Task: estimate the DFT (LDA) result for CdZn3O4 (#115).
Answer: heat of formation -1.49 eV per atom

Q: What does r²SCAN+rVV10 give for RbAuGeS3 (#12)?
A: The heat of formation is -0.70 eV per atom.

Q: What does PET-OMat-S (machine-learned potential) give for Mg2AsN3 (#64)?
A: The heat of formation is -0.24 eV per atom.

Q: What does MACE-MPA-0 (machine-learned potential) give for CdGaAsO (R3m)?
A: The heat of formation is -0.76 eV per atom.

Task: estimate the r²SCAN+rVV10 result for NaFeAlH6 (#131).
Answer: heat of formation 0.00 eV per atom

Q: What does DFT-r2SCAN give for Hf2Ni2Rh4C (I4/mmm)?
A: The heat of formation is -0.67 eV per atom.

Task: estimate the PET-OMat-S (machine-learned potential) result for Ga2AlN3 (#36).
Answer: heat of formation -0.83 eV per atom

Q: What does DFT-r2SCAN give for cobalt metagermanate (#63) (remark: not the ground state)?
A: The heat of formation is -1.45 eV per atom.

Task: estimate the DFT-r2SCAN result for Sr4Sn3O10 (#139).
Answer: heat of formation -2.53 eV per atom

Task: estimate the DFT-r2SCAN result for Ba2HgF6 (#71).
Answer: heat of formation -3.29 eV per atom

Task: estimate the DFT-r2SCAN result for PtSb2 (Pnnm).
Answer: heat of formation -0.52 eV per atom
Measurements on PtSb2 (Pa-3) find a formation enthalpy of -161 kJ/mol (at 298 K, by direct synthesis calorimetry).

Task: estimate the PET-OMat-S+D3(BJ) (machine-learned potential) result for ScAs3Se6 (#160).
Answer: heat of formation -0.50 eV per atom

Q: What does DFT-r2SCAN give for Hf3Sn2 (#127)?
A: The heat of formation is -0.36 eV per atom.

Q: What does PET-OMAD-S (machine-learned potential) give for BaSnZnSb2 (Cmc21)?
A: The heat of formation is -0.45 eV per atom.

Q: What does DFT-r2SCAN give for Ce2O2Te (I4/mmm)?
A: The heat of formation is -3.21 eV per atom.

Q: What does DFT-r2SCAN give for Sr3ScTa2O9 (#164)?
A: The heat of formation is -3.36 eV per atom.